| crystal | space group | case | method | remark | result | expt. |
|---|---|---|---|---|---|---|
| alpha-Bi2SeO5 | - | - | HSE12+SOC | - | computed E_g 4.06 eV | - |
| Ca3Zn4Ge2 | C2/m | - | r2SCAN | - | worst-axis ρ_0λ 42.6 ×10⁻¹⁶ Ω m² | - |
| β-MgMoO4 | C2/m | (010) slab | r2SCAN | - | E_surf 0.45 J m-2 | - |
| tetragonal SrZrO3 | I4/mcm | (001) surface, ending in ZrO2 over SrO, from the bulk band edges | r2SCAN | - | surface electron affinity (EA) 1.29 eV | - |
| GaAs/Al0.8125Ga0.1875As on Al0.8125Ga0.1875As(001) | - | - | HSE06 + SOC | - | band offset CBM(Al0.8125Ga0.1875As) − CBM(GaAs) 0.217 eV; band offset VBM(GaAs) − VBM(Al0.8125Ga0.1875As) 0.489 eV; computed bandgap of GaAs 1.276 eV; computed bandgap of Al0.8125Ga0.1875As 1.983 eV | - |
| Mg2CoRuAs2 | Ibam | - | r2SCAN | - | shear modulus μ 52.8 GPa; modulus of elasticity 136 GPa; ν 0.29; volumetric mass density 6.14 g cm⁻³; hydrostatic bulk modulus 108 GPa; elastic anisotropy index Aᵁ 0.26 | - |
| titanite-type CaGe2O5 | C2/c | biaxially strained by -2% in the (001) plane | r2SCAN | - | largest Ca–ligand distance in the first coordination shell 2.514 Å; relative change in the (001) interplanar spacing 1.280 % | - |
| Ga2Se5 | Pnn2 | - | HSE06 | - | net spin moment 0.00 Bohr magnetons per atom | - |
| Rb2Y4Cu4S9 | C2/m | - | r2SCAN | - | electron density-of-states effective mass 1.4 m_e; N_c at 300 K 4e+19 per cm³; energy distance from the lowest conduction band to the next 0.69 eV; effective mass of holes 1.4 m_e; DOS effective mass m*_DOS (holes) 1.7 m_e; VB effective density of states at 300 K 5.3e+19 per cm³ | - |
| LiCd4As3 | R-3m | - | HSE06 | - | computed E_g 0.16 eV | - |
| Sr(IO3)2·H2O | C2/c | conduction-band electrons | r2SCAN + SOC | - | thermoelectric power at 300 K and a carrier density of 1e+18 cm⁻³ -589 μV/K; thermoelectric power at 300 K and a carrier density of 1e+19 cm⁻³ -392 μV/K; thermoelectric power at 300 K and a carrier density of 1e+20 cm⁻³ -206 μV/K; thermoelectric power at 300 K and a carrier density of 1e+21 cm⁻³ -68 μV/K | - |
| C2H3N | P2_1/c | under an applied pressure of 3 GPa | PET-OMAD-S+D3(BJ) (machine-learned potential) | without LO-TO splitting | highest optical phonon frequency at Γ 3030 1/cm | C2H3N (P21/c) at ambient pressure: highest zone-centre phonon 3000 cm⁻¹ (81 K, infrared transmission) |
| LaAu4In3 | R-3m | - | r2SCAN | - | lightness (L*) 85; a* 1; CIELAB b* -3; metric chroma C*_ab 3 | - |
| amorphous Sb18Si17Se33.1S31.9 | - | - | a learned potential | the network and its density may be an artifact of the potential | specific mass 3.461 g cm⁻³; atom density 33.042 atoms/nm³ | - |
| Ni2Pd4CuAu | P4/mmm | double counting: fixed, bands: pbesol, kelvin: 600 | PBEsol+DMFT at 600 K with a fixed double counting, paramagnetic | - | DMFT bandgap E_g in the PM phase 0.0 eV; largest PM-state long-lived site magnetic moment along one axis calculated with DMFT 0.73 μ_B; largest single-axis instantaneous local moment from dynamical mean-field theory 1.06 μ_B | - |
| Ca19In8N7 | Fm-3m | V_N^0 center, 24e site (0.17, 0, 0), under N-rich conditions | r2SCAN | - | unrelaxed defect formation energy 3.65 eV | - |
| BaCu(SeO3)2 | C2/c | at 300 kelvin | r2SCAN | - | κ_L 1.6 W/m·K; κ_L (isotopically pure) 1.6 W/m·K; phonon thermal conductivity κ_ph in grains of size 100 nm 1.4 W/m·K; thermal diffusivity of the lattice 0.81 mm²/s; ρc_v 1.94 MJ/(m³ K); anharmonic linewidth/frequency (heat-capacity-weighted, %) 3.6 | - |
| ScRh2Al | P4/mmm | - | r2SCAN | - | ΔE_f -1.14 eV per atom | - |
| Sc4Rh2CoPd | R-3m | - | r2SCAN+rVV10 | doubtful: a missing or small moment may come from starting with too little spin, or none | average DOS within approximately ±0.4 eV of the Fermi level 0.553 states/eV per atom | - |
| C12H17N3O2S | P-1 | - | r2SCAN+rVV10 | - | closest H–N contact distance 1.05 Å; closest C–H contact distance 1.09 Å; closest C–N contact distance 1.16 Å; closest C–O contact distance 1.24 Å; C–C nearest-neighbor distance 1.39 Å; closest C–S contact distance 1.74 Å | - |
| ZnInON | Pmc2_1 | at 600 kelvin | r2SCAN | - | wavenumber below which vibrational modes carry 50% of the heat current 62 1/cm; wavenumber below which vibrational modes carry 90% of the heat current 140 1/cm | - |
| RbK2P | Fm-3m | (110) surface, 8.4 Å film | PBEsol | doubtful: the gap is so narrow that the bands may be crossed or inverted | computed minimum vertical band gap 0.179 eV | - |
| Y5SiS4 | I4/m | - | r2SCAN | - | a-axis resistivity at 300 K 21 μΩ cm; ρ_c(300 K) 18 μΩ cm | - |
| Hg3FeO2F6 | R-3m | - | r2SCAN+U+rVV10 | - | logarithmic volume derivative of the magnetic moment 1.50; hydrostatic bulk modulus 80.4 GPa | - |